WRb2S4 [Pnma, #62] by r2SCAN+rVV10 -> ΔHf -1.17 eV atom⁻¹
BiSbAs2 [R3m, #160] by r2SCAN+rVV10 -> ΔHf 0.01 eV atom⁻¹
InTiF6 [R-3m, #166] by optPBE-vdW -> ΔHf -2.95 eV atom⁻¹
PbBaP2O7 [Pnma, #62] by r²SCAN -> ΔHf -2.58 eV atom⁻¹
Cd2MgS3 [Immm, #71] by HSE -> ΔHf -0.91 eV atom⁻¹
AlBa2Se4 [P2_1/m, #11] by r2SCAN+rVV10 -> ΔHf -1.77 eV atom⁻¹
AuNiS2 [P6_3/mmc, #194] by r²SCAN -> ΔHf -0.34 eV atom⁻¹
FeGeO3 [Pmma] by r2SCAN+U -> ΔHf -1.69 eV atom⁻¹
RuAgO4F [C2/m, #12] by r²SCAN -> ΔHf -0.76 eV atom⁻¹
ZrBaAs2O8 [C2/m, #12] by GGA-PBEsol -> ΔHf -2.26 eV atom⁻¹
Sn8AgNi [C222, #21] by DFT-LDA (remark: doubtful: it includes the strain energy of another functional's geometry) -> ΔHf -0.07 eV atom⁻¹
C16H12Cl2CoN8 [P-1, #2] by r2SCAN+rVV10 -> ΔHf 0.03 eV atom⁻¹
Cr2NbSe6 [C2/m] by r2SCAN+rVV10 -> ΔHf -0.77 eV atom⁻¹
ScYLi2S4 [P2/m, #10] by r²SCAN -> ΔHf -2.06 eV atom⁻¹
La12Y11BiO48 [Cm, #8] by r²SCAN -> ΔHf -3.06 eV atom⁻¹
1T-TiS2 [P-3m1] by HSE06+D3(BJ) (remark: doubtful: it includes the strain energy of another functional's geometry) -> ΔHf -1.55 eV atom⁻¹ [observed: formation enthalpy -407 kJ/mol, or -1.406 eV/atom (powder, thermochemical tables of Kubaschewski et al.)]
Zn3Be2SSe4 [I-4m2, #119] by GGA-PBEsol -> ΔHf -0.73 eV atom⁻¹
ZnAu5Tb3 [Cmcm, #63] by r²SCAN -> ΔHf -0.88 eV atom⁻¹
CaBaGe3 [Cmcm, #63] by r²SCAN -> ΔHf -0.62 eV atom⁻¹
Cr2W2V5 [P-1, #2] by r²SCAN -> ΔHf 0.02 eV atom⁻¹
GaNiPtIr [P4/nmm, #129] by mBEEF (remark: doubtful: it includes the strain energy of another functional's geometry) -> ΔHf -0.36 eV atom⁻¹
Co7Fe [Cmmm, #65] by r²SCAN -> ΔHf -0.01 eV atom⁻¹
Sc4Ga5Al [P4/m] by r²SCAN -> ΔHf -0.66 eV atom⁻¹
VNpPaO6 [P-31c, #163] by r²SCAN -> ΔHf -3.36 eV atom⁻¹